Computed values

| compound | symmetry | case | experiment | theory | remark | result |
|---|---|---|---|---|---|---|
| CoNiZn2 | I4/mmm | - | - | r2SCAN meta-GGA | - | reflectance (450 nm) 43 %; reflectance (550 nm) 58 %; reflectance (633 nm) 62 %; reflectance (650 nm) 62 % |
| monoclinic CdPoI6 | C2/m, No. 12 | - | - | r2SCAN+rVV10 | - | nearest neighbours (Cd–I) 3.01 Å; nearest neighbours (Po–I) 3.01 Å |
| triclinic Cr3Ti3Nb2O16 | P1, No. 1 | - | - | r2SCAN+U | - | electrons per atom (filled shells, O 2p) 4.9; band centre from the valence band top (filled shells, O 2p) -3.37 eV |
| tetragonal Mg2Ru2Ge | P4/mbm, No. 127 | - | - | r2SCAN meta-GGA | - | mean Bader basin volume (Mg) 6.1 Å³; mean Bader basin volume (Ru) 25.7 Å³; mean Bader basin volume (Ge) 19.5 Å³ |
| tetragonal ErNi4As2 | P42/mnm, No. 136 | - | - | r2SCAN meta-GGA | - | phonon-limited resistivity at 300 K 38 μΩ cm |
| monoclinic Ba6Y2Ga4O15 | P2/c, No. 13 | (001) surface | - | r2SCAN meta-GGA | - | surface energy 1.0 J/m² |
| hexagonal Ba2Mg2CuP3 | P63/mmc, No. 194 | - | - | HSE06 hybrid DFT | - | electronic permittivity 8.06; refractive index 2.84; birefringence 0.137; reflectance below the gap 0.229; electronic polarisability 32.7 Å³ per formula unit |
| RbCu2TaTe4 | Ama2 | - | - | HSE06 + SOC | - | undoped Seebeck coefficient (a, 900 K) 680 μV/K; undoped Seebeck coefficient (b, 900 K) 472 μV/K; undoped Seebeck coefficient (c, 900 K) 239 μV/K |
| rock-salt indium monoselenide | Fm-3m, No. 225 | - | - | DFT (PBEsol) | - | volume 25 Å³ per atom |
| rhombohedral NiCoGe2Si2 | R3m, No. 160 | - | - | r2SCAN+rVV10 | - | formation energy -0.2 eV per atom |
| NaBa4Bi3O12 | Im-3m | - | - | r2SCAN shifted to the HSE06 gap | - | refractive index at long wavelengths 2.10; electronic permittivity 4.41; refractive index at 589 nm 2.21; onset of direct absorption at 1 per μm 2.59 eV; calculated onset above band gap 0.50 eV; onset of direct absorption at 10 per μm 3.47 eV |
| orthorhombic barium nickel fluoride (BaNiF4) | Cmc21, No. 36 | 300 K | - | r2SCAN+U | - | lattice thermal conductivity within one 100 nm grain (a) 1.5 W/(m K); lattice thermal conductivity within one 100 nm grain (b) 0.92 W/(m K); lattice thermal conductivity within one 100 nm grain (c) 1.2 W/(m K) |
| monoclinic Pb4AsPCl2 | P2/m, No. 10 | - | - | r2SCAN+rVV10 | - | volume 28 Å³ per atom |
| RbUReO6 | Imm2 | - | - | r2SCAN+U | - | distance to the next valence band of its spin 0.01 eV |
| orthorhombic Y2ZnS4 | Pnma, No. 62 | sulfur on the zinc site | - | r2SCAN with HSE06 band edges | - | transition level above valence band (-1/-2) 1.43 eV; transition level below conduction band (-1/-2) 1.95 eV |
| beta-boron suboxide | - | - | B6O (R-3m): volume 7.37 Å³/atom (diffraction) | r2SCAN meta-GGA | - | volume 7 Å³ per atom |
| tetragonal Sr2CuPtO6 | I4/m, No. 87 | - | - | r2SCAN+U | - | volume 12 Å³ per atom |
| wurtzite cadmium telluride | - | fluorine incorporated on the tellurium sublattice, at the chemical potential limit most favorable to the defect | - | r2SCAN+rVV10 with HSE06 band edges | - | formation energy with Fermi level in mid gap 1.38 eV |
| ZrV | P4/nmm | - | - | r2SCAN meta-GGA | - | mean Bader basin volume (Zr) 20.3 Å³; mean Bader basin volume (V) 17.8 Å³ |
| orthorhombic Sr2Ag2AsPO8 | Amm2, No. 38 | ε_[010] = -2%, uniaxial | - | vdW-DF-C09 | - | calculated band gap 1.6 eV |
| MgTiO3 | P-1 | (010) surface, 9.7 Å film | bulk MgTiO3 (geikielite, R-3): band gap 3.7 eV | HSE06 hybrid DFT | - | calculated smallest direct gap 5.140 eV |
| DyPt2Si2 | I4/mmm | - | - | r2SCAN meta-GGA | - | states at Fermi level with spin-orbit coupling 0.51 per eV per atom |
| BaAg2GeTeS3 | P1 | - | - | r2SCAN+rVV10 | - | energy above hull 50 meV/atom; cohesive energy 3.87 eV/atom; density 5.31 g/cm³; formation energy with spin-orbit coupling -0.822 eV/atom |
| ZnGa2Se4 | P-42m | - | - | r2SCAN meta-GGA | - | rms displacement along one axis at 0 K (Zn) 0.048 Å; rms displacement along one axis at 0 K (Ga) 0.044 Å; rms displacement along one axis at 0 K (Se) 0.043 Å |
| amorphous Si50Bi39Hf11 oxide | - | - | - | r2SCAN+rVV10 | a learned potential made the glass; this method failed its lab check; its conductivities tend to be low | Allen-Feldman thermal conductivity (100 K) 0.289 W/(m K); Allen-Feldman thermal conductivity (150 K) 0.375 W/(m K); Allen-Feldman thermal conductivity (200 K) 0.435 W/(m K); Allen-Feldman thermal conductivity (250 K) 0.479 W/(m K); Allen-Feldman thermal conductivity (400 K) 0.555 W/(m K); Allen-Feldman thermal conductivity (500 K) 0.582 W/(m K) |
| monoclinic Y6Ni2N | P21/c, No. 14 | - | - | r2SCAN meta-GGA | - | electrons outside the atoms per formula unit 0.38 |
| cubic TiVPtZn | F-43m, No. 216 | - | - | r2SCAN meta-GGA | - | permittivity at 633 nm (ε1) 22; permittivity at 633 nm (ε2) 42 |
| In2Ga3As2Sb3 | R3m | - | - | PET-OMAD-S (machine-learned potential) | - | volume 28 Å³ per atom |
| PbSnS2 | R-3m | In substituting for Sn, 1 in 7 | - | r2SCAN meta-GGA | - | lattice constant a 4.159 Å; lattice constant c 20.37 Å; mean distance from the doped site to its 6 nearest neighbours 2.852 Å; change in volume per atom -0.726 % |
| YAgTe2 | P212121 | - | - | DD-r2SCANH | - | calculated band gap 1.5 eV |
| cubic MgPtCuPb | F-43m, No. 216 | - | - | PET-OMAD-S (machine-learned potential) | - | lowest optical phonon at the zone centre (negative if imaginary) 57.32 cm⁻¹ |
| rhombohedral Sc4PtCo2Ga | R-3m, No. 166 | - | - | HSE06 hybrid DFT | - | density of states within about 0.2 eV of the Fermi level 0.390 states/eV per atom; spin polarisation near the Fermi level 14.48 %; largest spin moment on one atom 1.843 μB |